Tl2SrV2O7 [R32]; HSE06; calculated direct band gap 3.54 eV; calculated band gap with SOC 3.37 eV; calculated Eg^dir (with SOC) 3.44 eV
KLiSi10O21 [P2/c, monoclinic]; HSE06; calculated direct band gap 6.65 eV
CuZn2AlSe4 [I-42m, tetragonal]; HSE06; calculated direct band gap 2.30 eV; calculated band gap with SOC 2.23 eV
rhombohedral perovskite LaAlO3; PBEsol; calculated direct band gap 3.97 eV [experimental value: band gap 5.6 eV (single crystal, optical measurement)]
Mg4HgCd2ZnSb16 [P1]; HSE06; calculated direct band gap 0.83 eV
Na2SrZrF8 [I-4, tetragonal]; HSE06; calculated direct band gap 8.55 eV; calculated band gap with SOC 8.54 eV
InCrF3 [C2/m, monoclinic]; HSE06; calculated direct band gap 1.60 eV
Li3Sc2NpS6 [C2/m]; r2SCAN; calculated direct band gap 0.67 eV; calculated band gap with SOC 0.61 eV